compound	symmetry	case	functional	remark	result	expt.
C15 Laves phase BaPt2	-	-	PBEsol with spin–orbit coupling	-	electron phonon coupling lambda 0.34; three lowest branches share of lambda 30 %; superconducting temperature 0.00 K; superconducting temperature anisotropic 0.11 K; Sommerfeld coefficient with phonon enhancement 4.8 mJ/(K² mol of formula units); states of both spins at Fermi level 0.51 per eV per atom	-
GaAl3O6	P-1	interstitial O	r2SCAN with HSE06 band edges	further charges may be stable	zero phonon line (hole capture at charge -1) 3.05 eV; relaxation energy (hole capture at charge -1) 1.85 eV; mean phonon energy (hole capture at charge -1) 53 meV; lower bound on the Huang Rhys factor (hole capture at charge -1) 34.9; classical barrier to nonradiative capture (hole capture at charge -1) 0.19 eV; emission peak if radiative (hole capture at charge -1) 1.20 eV	-
triclinic Y2AlInBr8	P-1	-	rVV10	-	lowest optical phonon at the zone centre (negative if imaginary) 11.82 cm⁻¹	-
NaP15	P-1	electrons	HSE06 with spin–orbit coupling	-	Seebeck coefficient at 300 K (doping 1e+18 per cm³) -560 μV/K; Seebeck coefficient at 300 K (doping 1e+19 per cm³) -363 μV/K; Seebeck coefficient at 300 K (doping 1e+20 per cm³) -171 μV/K; Seebeck coefficient at 300 K (doping 1e+21 per cm³) -48 μV/K	-
Ba2Pd4AuBi3	P-4m2	on the lattice of Ba2Pd4AuSb3	AM05	-	density of states within about 0.2 eV of the Fermi level 0.449 states/eV per atom	-
Heusler Co2MnGa	Fm-3m	-	WC	-	density of states within about 0.2 eV of the Fermi level 0.564 states/eV per atom; mean Fermi velocity 1.903 10⁵ m/s; spin polarisation near the Fermi level 75.39 %; largest spin moment on one atom 2.612 μB	ordered moment 3 μB (L21, for Mn)
RbKCd2As2	P-3m1	-	PET-OMat-S (machine-learned potential)	-	volume 33 Å³ per atom	-
Ca2Co5Si4	Fmmm	-	r²SCAN	-	field gradient Vzz (Ca) 1.89 ×10²¹ V/m²; field gradient's asymmetry (Ca) 0.62; quadrupole coupling size (Ca) 1.86 MHz; highest NQR line (Ca) 0.383 MHz; field gradient Vzz (Si) -4.09 ×10²¹ V/m²; field gradient's asymmetry (Si) 0.99	-
AgVTeO6	P-31c	-	HSE06 with spin–orbit coupling	-	undoped conductivity over relaxation time (600 K) 0.00029 ×10¹⁸ per Ω m s; undoped conductivity over relaxation time (900 K) 0.016 ×10¹⁸ per Ω m s	-
rhombohedral Y4RuCu2In	R-3m	-	r²SCAN	-	states at the Fermi level 0.49 per eV per atom	-
tetragonal Ge2Sn	I-4m2	-	PBEsol	-	volume 27 Å³ per atom	-
tetragonal Ba2S3	I4_1md	-	HSE06	-	theoretical least direct gap 2.57 eV	-
C13H15O4P	P21	-	r2SCAN+rVV10	-	mean Bader basin volume (C) 10.2 Å³; mean Bader basin volume (H) 5.8 Å³; mean Bader basin volume (P) 3.6 Å³; mean Bader basin volume (O) 16.8 Å³	-
orthorhombic Bi2Al4O9	Pbam	Ag on the Al site (4-fold site), on 1 of 8 sublattice sites	PBEsol	-	substitution energy 9.2 eV	-
monoclinic C5H8O7P2S2	C2/c	-	r2SCAN+rVV10	-	volume 10 Å³ per atom	volume 10.60 Å³/atom (100 K, diffraction)
ilmenite-type ZnTiO3	-	Al on the Zn site	r2SCAN with HSE06 band edges	further charges may be stable	unpaired electrons (charge +1) 0.00; unpaired electrons (charge 0) 1	-
HgIn2Se2Te2	C2	-	PET-OMat-S (machine-learned potential)	without LO-TO splitting	highest zone-center phonon frequency 187 cm⁻¹	-
monoclinic InGaAl2SbAs3	Cm	-	PBEsol	-	formation energy -0.1 eV per atom	-
rhombohedral Cd4SeS3	R3m	T = 300 K	r2SCAN+rVV10	-	lattice thermal conductivity within one 100 nm grain (a) 3.8 W/(m K); lattice thermal conductivity within one 100 nm grain (b) 3.8 W/(m K); lattice thermal conductivity within one 100 nm grain (c) 2.5 W/(m K)	-
monoclinic GaZr5S8	C2/m	-	r²SCAN	-	absorption of a small sphere in water (400 to 700 nm) 14 μm²/μm³; absorption of a small sphere in water (700 to 1350 nm) 14 μm²/μm³	-
Rb2NiF4	I4/mmm	spins parallel	EV93	-	theoretical band gap 1.4 eV	-
orthorhombic CsNbB2O6	Pmn2_1	-	r²SCAN	-	theoretical least direct gap slope with log volume 3.39 eV; hydrostatic bulk modulus 54.7 GPa	-
ordered inverse spinel Mg2MnO4	-	T = 600 K	r2SCAN+U	-	lattice thermal conductivity (a) 11 W/(m K); lattice thermal conductivity (b) 11 W/(m K); lattice thermal conductivity (c) 12 W/(m K)	-
monoclinic Zn2Sn2AsP3	C2	H interstitial	r2SCAN with HSE06 band edges	-	transition level above valence band (+1/-1) 1.07 eV; transition level below conduction band (+1/-1) 0.32 eV	-
NaAg2TlSe2	P-3m1	-	PBEsol	-	lattice constant a 4.453 Å; lattice constant c 8.183 Å; density 7.104 g/cm³; mean distance to the nearest neighbour 2.793 Å	-
CaIrPdSn2	P4/nmm	-	r²SCAN	-	unscreened plasma energy of free electrons 4.35 eV; least unscreened plasma energy over polarisations 3.21 eV; lowest plasmon 12.31 eV; plasmonic quality −ε1/ε2 at 633 nm 0.97; sunlight absorbed by an opaque piece 35 %; daylight through a 10 nm film 43 %	-
orthorhombic NbZnGa	Amm2	-	r²SCAN	-	electrons per atom (filled shells, Nb 4d) 4.5; band centre from the Fermi level (filled shells, Nb 4d) -1.88 eV; electrons per atom (filled shells, Zn 3d) 9.9; band centre from the Fermi level (filled shells, Zn 3d) -7.74 eV; electrons per atom (filled shells, Ga 4s) 1.0; band centre from the Fermi level (filled shells, Ga 4s) -7.64 eV	-
tetragonal Ba2Zn5Si3	P4mm	-	r²SCAN	-	interband ε2 (0.5 eV) 39; interband ε2 (0.75 eV) 19; interband ε2 (1 eV) 16; interband ε2 (1.25 eV) 18; interband ε2 (1.5 eV) 20; interband ε2 (2 eV) 21	-
Mo4Rh3Pt2	C2/m	-	r²SCAN	-	unscreened plasma energy of free electrons 4.80 eV; least unscreened plasma energy over polarisations 4.26 eV; lowest plasmon 12.71 eV; plasmonic quality −ε1/ε2 at 633 nm 0.15; sunlight absorbed by an opaque piece 30 %; daylight through a 10 nm film 10 %	-
amorphous Hf88Y12 oxide	-	-	r2SCAN+rVV10	a learned potential made the glass	harmonic heat capacity (500 K) 0.330 J/(g K); harmonic heat capacity (600 K) 0.341 J/(g K)	-
monoclinic PbCd3S4	Cc	-	HSE06	-	volume 27 Å³ per atom	-
monoclinic C12H14CdI2N2	C2/c	-	r2SCAN+rVV10	-	hole mass (along b) 1.7 m_e; hole mass (at 20° from [10−1]) 14 m_e; hole mass (at 17° from [101]) 28 m_e	-